{"compound": "ordered Al1.5Ga0.5O3", "space_group": "Pc, #7", "system": "+2% strain along the [010] axis, no transverse cell relaxation", "method": "HISS", "calculated smallest direct gap [eV]": 7.398, "experiment": "Al1.5Ga0.5O3 (alloy, R-3c): band gap 7.88 eV (film, XPS energy-loss onset)"}
{"compound": "(010)-oriented CsTlTeSe2 surface", "space_group": "C2/m, #12", "system": "film thickness 8.1 Å", "method": "MS1", "calculated smallest direct gap [eV]": 0.397}
{"compound": "In2Al2Ga2Te5Se", "space_group": "Cm, #8", "system": "under uniaxial strain of +3% in the [010] direction", "method": "r2SCAN+D3(BJ)", "calculated smallest direct gap [eV]": 1.052}
{"compound": "Zn3SeTe2", "space_group": "C222, #21", "system": "(001) in-plane biaxial strain of +1.5%", "method": "HSE06", "calculated smallest direct gap [eV]": 0.993, "hole mass (harmonic mean over directions) [m_e]": 0.278, "energy relative to the unstrained cell [meV/atom]": 2.882, "mean in-plane stress, positive in tension [GPa]": 1.364}
{"compound": "Ge3Ga3Sb3SeS2", "space_group": "P31m, #157", "system": "under uniaxial strain of +1% in the [11-20] direction", "method": "HISS", "calculated smallest direct gap [eV]": 1.048}
{"compound": "Mg2Zn3SSe4", "space_group": "R3m, #160", "method": "HSE06", "calculated smallest direct gap [eV]": 2.683}
{"compound": "ICl3", "space_group": "P-1, #2", "system": "under 1 GPa", "method": "HSE06+D3", "calculated smallest direct gap [eV]": 2.824, "hole mass (harmonic mean over directions) [m_e]": 1.941}
{"compound": "SrSc2O4", "space_group": "Pnma, #62", "method": "PBEsol", "calculated smallest direct gap [eV]": 3.418}
{"compound": "Fr2NbOF5", "space_group": "I4mm, #107", "system": "under uniaxial strain of -1.5% in the [100] direction", "method": "DD-r2SCANH", "calculated smallest direct gap [eV]": 9.208}
{"compound": "ZrPtSe2Te2", "space_group": "Cm, #8", "system": "two-dimensional (2D) nanosheet, 1L nanosheet", "method": "r2SCAN+D3(BJ)", "calculated smallest direct gap [eV]": 0.752}
{"compound": "Mg3ZnSi2O8", "space_group": "R-3m, #166", "method": "PBEsol", "calculated smallest direct gap [eV]": 3.655}
{"compound": "(11-20)-oriented In2Al2PAs3 surface", "space_group": "P3m1, #156", "system": "film thickness 6.2 Å", "method": "HSE06", "calculated smallest direct gap [eV]": 1.734}
{"compound": "Pb2SnMg2Se5", "space_group": "I4mm", "method": "HSE12s", "calculated smallest direct gap [eV]": 0.939}
{"compound": "P4Ta2O11", "space_group": "P-1", "method": "GW (G0W0 from r2SCAN)", "calculated smallest direct gap [eV]": 4.390}
{"compound": "K2BaSnI6", "space_group": "R3", "method": "HSE06", "calculated smallest direct gap [eV]": 3.668}
{"compound": "beta-TeO3", "system": "under uniaxial strain of +0.8% in the [0001] direction", "method": "GW (G0W0 from HSE06)", "calculated smallest direct gap [eV]": 3.857}
{"compound": "GaAl5PAs5", "space_group": "P3m1, #156", "system": "(0001) in-plane biaxial strain of +1.2%", "method": "GW (G0W0 from r2SCAN)", "calculated smallest direct gap [eV]": 2.191}
{"compound": "Au3NbSe2Te2", "space_group": "Cmm2", "system": "on the lattice of Ag3NbSe2Te2", "method": "GW (G0W0 from r2SCAN)", "calculated smallest direct gap [eV]": 1.881}
{"compound": "C22H24S2", "space_group": "P-1, #2", "system": "under 1.5 GPa", "method": "rVV10", "calculated smallest direct gap [eV]": 2.422}
{"compound": "BiCuHfS4", "space_group": "Imma, #74", "method": "PBE0+SOC", "calculated smallest direct gap [eV]": 1.919}
{"compound": "tetragonal PbTiO3", "space_group": "P4mm, #99", "system": "sheared by +2.25% between the [001] and [100] axes", "method": "PBEsol", "calculated smallest direct gap [eV]": 2.376}
{"compound": "AlBN2", "space_group": "R3m, #160", "system": "under 15 GPa", "method": "LDA", "calculated smallest direct gap [eV]": 3.739}
{"compound": "NaVBr6", "space_group": "F-43m, #216", "method": "HSE06", "calculated smallest direct gap [eV]": 1.181, "median energy of the optical transitions [eV]": 3.433}
{"compound": "SnSi2", "space_group": "P3m1, #156", "system": "(0001) in-plane biaxial strain of +3.6%", "method": "MS2", "calculated smallest direct gap [eV]": 0.373}